First-principles data

formula; space group; system; method; volume [Å³/atom]; experiment
Ni2Pt5Si; Pbam; -; r2SCAN; 13.9; -
LuTi2TaO8; I-4m2; -; PBEsol; 12.1; -
Ti4NbW3Cu4; P-1; at 10 GPa; PBEsol; 13.8; -
TiGe2O6; C2/c; -; r2SCAN; 12.9; -
Y4CoB14; P4/mnc; -; r2SCAN; 10.3; -
BaSrPdAg; Amm2; -1% biaxial strain in the (001) plane; HSE06; 31.8; -
3R-tantalum disulphide; R3m; -2% uniaxial strain along [0001]; rVV10; 19.6; unstrained TaS2 (Fmm2): volume = 35.06 Å³/atom (diffraction)
15R-carborundum; R3m; -; Tersoff (force field); 10.1; SiC (P3m1): volume = 10.35 Å³/atom (diffraction)
Ni5IrPt6; Immm; -; r2SCAN; 13.4; -
half-Heusler TaPtGa; -; -; r2SCAN; 18.2; -
K2LaCeS4; P2/m; -; r²SCAN+rVV10; 28.3; -
Pd3FeAg2; P4/mmm; -; MS-B86bl; 15.3; -
MnSiS4; C2/m; -; r²SCAN+rVV10; 18.3; -
TeSe2; C2/m; -; r²SCAN+D3(BJ); 28.1; -
Li12BiSb3; Pm-3m; -; r2SCAN; 17.8; -
Cs2AgBi; Cmcm; -; PBEsol+D3; 39.7; -